Calculated properties

## BPH6 (111) surface [Pmn21]
r2SCAN+rVV10 results
γ_surf: 0.23 J m⁻²

## Na2BeB2O5 [C2/c], temp. 300 K
DFT (r2SCAN) results
frequency at 50% cumulative lattice thermal conductivity: 81 cm⁻¹
frequency at 90% cumulative lattice thermal conductivity: 384 cm⁻¹

## KErS2 [R-3m], p-type carriers
r2SCAN with spin–orbit coupling results
maximum PF/τ at room temperature with a Seebeck coefficient of at least 100 μV/K in magnitude: 8.0 ×10¹⁰ W/(m K² s)

## TiPt9Zn2 [P4/mmm]
DFT (r2SCAN) results
resistivity × MFP, worst axis: 13.5 ×10⁻¹⁶ Ω m²

## Sr2CuN2 [I4/mmm]
DFT (PBEsol) results
E_f: -0.51 eV atom⁻¹

## SrPa2F11 [Ibam]
DFT (r2SCAN) results
DOS at the Fermi level (SOC included): 0.58 per eV per atom

## Cu2InGaSe4 [I-42m]
DFT (r2SCAN) results
first moment of the normalized phonon density of states: 145 cm⁻¹
Debye characteristic temperature from the first moment of the phonon spectrum: 278 K
width of the largest phonon bandgap: 13 cm⁻¹
zero-point energy (ZPE): 27.0 meV/atom
heat capacity per unit mass at constant volume and 298 K: 0.303 J/g·K

## Ba2LaNbO6 [I4/m]
MACE-MPA-0+D3(BJ) (machine-learned potential) results
mean atomic volume: 16.4 A^3/atom
experiment: Ba2LaNbO6 (C2/m): volume 16.10 Å³/atom (diffraction)

## TlLa(CO3)2 [C2/c]
hybrid DFT (HSE06) results
computed smallest direct band-gap energy Eg,dir: 5.93 eV
computed E_gap with SO coupling: 5.46 eV
computed SOC-corrected minimum direct gap: 5.66 eV

## F-43m gallium arsenide (110) covered by Fm-3m lithium sulfide (110)
r2SCAN+rVV10 with HSE06 band edges results
ΔEv (Li2S relative to GaAs): -2.28 eV
ΔEc (Li2S relative to GaAs): 0.738 eV

## FrPH2 [Pmmn]
r2SCAN+rVV10 results
principal component of the electric field gradient at the francium site: -5.13 ×10²¹ V/m²
EFG asymmetry (Fr): 0.06
principal component of the electric field gradient at the phosphorus site: -12.4 ×10²¹ V/m²
EFG asymmetry (P): 0.80
principal component of the electric field gradient at the hydrogen site: 1.77 ×10²¹ V/m²
EFG asymmetry (H): 0.17

## Ca3Mg2Sb4 [C2/m]
r2SCAN+rVV10 results
G: 22.7 GPa
modulus of elasticity: 57.0 GPa
Poisson's ratio: 0.26
volumetric mass density: 4.22 g cm⁻³
bulk modulus (K): 38.1 GPa
universal anisotropic index: 0.79